Computed values

formula	symmetry	lab value	theory	vibrational entropy at 298 K by r2SCAN [J/(mol K)]	highest phonon at Γ without the LO shift by r2SCAN [cm⁻¹]	most imaginary phonon (negative, or 0 if there is none) by r2SCAN [cm⁻¹]	lowest optical phonon at Γ (negative if imaginary) by r2SCAN [cm⁻¹]	mean phonon frequency by r2SCAN [cm⁻¹]	zero-point energy by r2SCAN [meV per atom]
Ho2O2(SO4)	C2/c, No. 15	-	r²SCAN, harmonic	170.1	1181	0	77	440	81.8
bixbyite In2O3	Ia-3, No. 206	standard entropy = 104.2 J/(mol K) (cubic, 298.15 K), highest zone-centre phonon = 636.2 cm⁻¹ (cubic bixbyite, single crystal, 10 K, Raman spectroscopy)	r²SCAN, harmonic	102.0	620	0	98	328	60.9
GaGe2Sb	I-42d, No. 122	-	r²SCAN, harmonic	142.0	275	0	65	161	29.9
CaRh4Ge2	P42/mnm, No. 136	-	r²SCAN, harmonic	224.7	264	0	99	171	31.8
YZn3Ga	I4mm, No. 107	-	r²SCAN, harmonic	185.0	245	0	74	143	26.6
DyPt8P2	C2/m, No. 12	-	r²SCAN, harmonic	434	469	0	55	151	28.1
Y2Pt8B	Amm2	-	r²SCAN, harmonic	439	647	0	36	147	27.3
La5Se4I	R-3m, No. 166	-	r²SCAN, harmonic	430	184	0	45	114	21.2
Ti3B4	Immm	-	r²SCAN, harmonic	80.5	837	0	270	481	89.5
CaAg2O4	I41/a, No. 88	-	r²SCAN, harmonic	143.5	609	0	131	332	61.7
Rh4Zn3Ge	P4/mmm, No. 123	-	r²SCAN, harmonic	254.4	261	0	107	171	31.9
IrGe	Pnma, No. 62	-	r²SCAN, harmonic	71.8	263	0	68	155	28.8